First-principles data

| compound | space group | system | lab value | functional | theoretical bandgap energy [eV] |
|---|---|---|---|---|---|
| Br1 H1 S1 Tl2 | P21/m | - | - | evGW0@PBEsol | 2.85 |
| Ce1 Pd2 Sn2 | P21/m | - | - | hybrid DFT (HSE06) | 0.00 |
| F3 N1 Sr3 | Pm-3m | - | - | hybrid DFT (HSE06) | 2.26 |
| O20 Sr1 Ti11 | P-1 | - | - | r²SCAN+U | 0.58 |
| Ge1 Mn1 O6 Ti2 | R3 | - | - | hybrid DFT (HSE06) | 2.31 |
| Br1 F6 Na1 | R-3m | - | - | hybrid DFT (HSE06) | 4.94 |
| Ca1 F6 K2 Zn1 | Fm-3m | - | - | DD-r²SCANH+SOC | 11.53 |
| selenium(IV) oxide | P212121 | - | - | hybrid DFT (HSE06) | 4.81 |
| Cs1 Li1 O4 Se1 | P31c | - | - | hybrid DFT (HSE06) | 6.15 |
| Ba1 La1 Nb1 O6 Sr1 | Cm | - | - | HISS | 5.56 |
| Ba3PCl3 | Pm-3m | - | - | GW (G0W0@r²SCAN) | 2.31 |
| F5 Mn1 Rb2 | P4/mmm | - | - | hybrid DFT (HSE06) | 4.10 |
| Br3 Ca1 In1 | Cmcm | - | - | TASK | 4.73 |
| Cu1 O20 Ru4 Sr10 | I4/m | - | - | hybrid DFT (HSE06) | 0.97 |
| C8H8OS2 | P-1 | (001) plane strained biaxially by +0.5% | - | rVV10 | 1.94 |
| Ca1 Ge2 O8 Pb3 | C2 | under uniaxial strain of -0.5% in the [010] direction | - | DFT-PBEsol | 2.89 |
| Au5 Ru4 | I4/mmm | - | - | GAM | 0.00 |
| Ga1 In1 Se3 | R3m | - | - | evGW0 | 1.57 |
| La1 P2 Pt2 Sr1 | P-3m1 | - | - | rSCAN | 0.00 |
| Fe2 Li6 O7 | P21212 | - | - | r²SCAN+U | 0.78 |
| Cu3 Mo4 | Fmmm | - | - | hybrid DFT (HSE06) | 0.00 |
| zinc aluminum selenide | I-42m | under biaxial strain of +2% in the (110) plane, other dimensions fixed | ZnAl2Se4 (I-4): band gap 3.52 eV (at 13 K, by optical spectroscopy, on a single crystal) | mBJ | 2.81 |
| chromium pentafluoride | P212121 | - | - | hybrid DFT (HSE06) | 3.15 |
| Cd2 In1 Li1 Se4 | I-42m | - | - | hybrid DFT (HSE06) | 2.10 |
| O2 P3 S3 | I4/mmm | - | - | vdW-DF | 0.00 |
| As2 Ga5 Sb3 | R-3m | constrained to the In5As2Sb3 lattice | - | hybrid DFT (HSE06) | 0.00 |
| aluminium phosphate | I-4 | - | AlPO4 (phase not stated): optical gap 8.1 eV | hybrid DFT (HSE06) | 7.64 |
| Cl6 Cs2 Rb1 W1 | Fm-3m | - | - | DFT-PBEsol | 0.00 |
| Cd1 Hf1 N2 | R-3m | under biaxial strain of +1.6% in the (0001) plane, other dimensions fixed | - | DFT-PBEsol | 1.54 |
| cesium hexafluoroscandate | P4/mnc | - | - | DFT (r2SCAN) | 7.23 |
| C10H16Cl3N5Os | C2/c | - | - | r²SCAN+rVV10 | 2.09 |
| Al3 Ba1 Si1 | I4mm | - | - | hybrid DFT (HSE06) | 0.00 |